Simulation summary

MgIrBr6 in C2/m by r2SCAN+rVV10 -> energy above the convex hull 70 meV/atom, atomisation energy per atom 3.05 eV/atom, theoretical density 5.10 g/cm3, ΔH<sub>f</sub> (incl. SOC) -0.779 eV/atom
Nb2O5 in P-1, at 16 GPa by rev-vdW-DF2 -> atomic volume 10 Å^3/atom [lab value: Nb2O5 (C2/c) at ambient pressure: volume = 11.91 Å³/atom (diffraction)]
LaRh3Si2 in P6/mmm, electrons by r2SCAN with spin–orbit coupling (remark: The undoped crystal's own electrons and holes change the coefficient by 10 μV/K or more up to 10²¹ per cm³ at 300 K, up to 10²¹ at 600 K and up to 10²¹ at 900 K, and the second set's often at heavier doping and lower temperature too. Those values, of which some even have their sign reversed, hang on the overlap, and on giving electrons and holes the same relaxation time) -> Seebeck coefficient α for a doping density of 1e+18/cm³ at 900 K -2 uV/K, Seebeck coefficient α for a doping density of 1e+19/cm³ at 900 K -2 uV/K, Seebeck coefficient α for a doping density of 1e+20/cm³ at 900 K -3 uV/K, Seebeck coefficient α for a doping density of 1e+21/cm³ at 900 K -5 uV/K
Mg2Au3Zn5 in Cmc21 by r²SCAN -> DOS at the Fermi level (SOC included) 0.24 per eV per atom
Y<sub>2</sub>Pt in Pnma by r²SCAN -> shear modulus 24.2 GPa, Young's modulus 65.5 GPa, lateral contraction ratio ν 0.35, theoretical density 8.20 g/cm3, B 73.7 GPa, universal anisotropy index A^U 0.40
CaRh<sub>3</sub>Sn<sub>2</sub> in P6mm by r²SCAN -> reflectance at 450 nm 48 %, reflectance at 550 nm 52 %, reflectance at 633 nm 65 %, reflectance at 650 nm 66 %
Rh2O3(II)-type indium oxide, ε_[010] = -0.75%, uniaxial by GGA-PBEsol (remark: doubtful) -> mean clamped-ion dielectric constant 5.410, long-wavelength refractive index n<sub>∞</sub> averaged over polarisation directions 2.326 [lab value: unstrained In2O3 (Ia-3): electronic permittivity = 4.08 (single crystal); unstrained In2O3 (cubic, Tl2O3 type, Ia-3): refractive index = 2.08 (at 589.3 nm)]
MAX-phase V<sub>2</sub>GaN, (10-13) face by r²SCAN -> E<sub>surf</sub> 2.0 J/m^2
MgZr<sub>4</sub>SnC<sub>2</sub> in P-6m2 by r²SCAN -> DOS(E<sub>F</sub>) 0.44 per eV per atom
BaMgIr in P4/nmm by r²SCAN -> mean imaginary part of the interband dielectric function from 800 to 2500 nm 13
YAg<sub>6</sub>Ga<sub>2</sub> in P4/mmm by r²SCAN -> DOS(E<sub>F</sub>) 0.40 per eV per atom
RbCrSnSe<sub>4</sub> in Pm by r2SCAN+rVV10 -> Cr-projected spin moment magnitude from a calculation with spin-orbit coupling 2.91 μB